formula & symmetry & system & method & remark & result & measured \\
\hline
melt-quenched amorphous Sc$_{2}$O$_{3}$ & - & Sc-site Mg, mean over sites & hybrid DFT (HSE06) & this method missed its lab check; a learned potential made the glass; only 3 of 6 sites gave a value & ε$_{vert}$(0→-1) − E$_{VBM}$ 2.76 eV; vertical charge transition level below the CBM, charge 0 to -1 2.81 eV & - \\
Magnéli phase V$_{5}$O$_{9}$ & P$\bar{1}$, #2 & - & r2SCANh & - & unit-cell edge length a 5.486 Å; lattice constant b 6.923 Å; c lattice constant 8.390 Å; angle between the b and c axes 70.79 degrees; unit-cell angle β 74.80 degrees; interaxial angle gamma 72.00 degrees & a = 5.467, b = 7.007 Å (X-ray diffraction, on the paper's own axes) \\
C$_{12}$H$_{7}$N$_{3}$OS & Cc, #9 & - & r2SCAN+rVV10 & - & C$_{46}$ -0.3 GPa & - \\
GaAl$_{3}$O$_{6}$ & Pc, #7 & - & DFT (r2SCAN) & - & theoretical band gap 5.30 eV & GaAl3O6 (alloy, R-3c): band gap = 7.88 eV (film, XPS energy-loss onset) \\
monoclinic NaNd2RuO6 & No. 14 & for T = 300 K & DFT (r2SCAN) & - & a-axis phonon thermal conductivity κ$_{ph}$ 3.0 W/(m K); b-axis lattice thermal conductivity 3.5 W/(m K); κ$_{lat}$ (c axis) 2.7 W/(m K) & - \\
Hf$_{3}$Si$_{2}$ (100) surface & P4/mbm, #127 & 10.5 Å film & DFT-PBEsol & - & electronic density of states near the Fermi level (within about 0.2 eV) 0.865 states/eV per atom & - \\
MnRh$_{2}$Ge & P4/mmm, #123 & - & DFT (r2SCAN) & - & principal EFG component V$_{zz}$ at the Ge site 2.15 ×10²¹ V/m²; EFG asymmetry parameter η at the Ge site 0.00; absolute value of eQV_zz/h at the germanium nucleus 10.2 MHz; position of the highest-frequency peak in the germanium NQR spectrum 1.70 MHz & - \\
GaAl$_{9}$Mn$_{3}$ & Cc, #9 & far pair & hybrid DFT (HSE06) & doubtful: it includes the strain energy of another functional's geometry & E(pair) − E(isolated defects) 0.043 eV & - \\
cubic cadmium sulfide (110) deposited on indium nitride (11$\bar{2}$0) & - & - & r2SCAN+rVV10 with HSE06 band edges & - & valence band offset ΔE$_{v}$ (positive if lower in InN) -0.247 eV; conduction band offset ΔE$_{c}$ (positive if lower in InN) 1.18 eV & - \\
Ag3SbS3 & P21/c & - & DFT (r2SCAN) & - & rms vibrational amplitude of Ag in the a direction at 298 K 0.216 Å; rms displacement of Ag along the b axis at 298 K 0.170 Å; root mean square atomic displacement (Ag, ∥ c, 298 K) 0.195 Å; rms vibrational amplitude of Sb in the a direction at 298 K 0.147 Å; rms displacement of Sb along the b axis at 298 K 0.126 Å; root mean square atomic displacement (Sb, ∥ c, 298 K) 0.129 Å & - \\
EuGeBr$_{4}$ & C2, #5 & - & hybrid DFT (HSE06) & - & theoretical band gap 2.49 eV & - \\
Ga$_{3}$Ag$_{3}$Sr & P2$_{1}$/m, #11 & - & DFT (r2SCAN) & - & Ag 4d PDOS per atom integrated over occupied states 9.8; DOS-weighted average of E − E$_{F}$ over occupied Ag 4d states -5.10 eV; Ga 4s PDOS per atom integrated over occupied states 1.3; DOS-weighted average of E − E$_{F}$ over occupied Ga 4s states -6.25 eV; Ga 4p PDOS per atom integrated over occupied states 2.5; DOS-weighted average of E − E$_{F}$ over occupied Ga 4p states -2.89 eV & - \\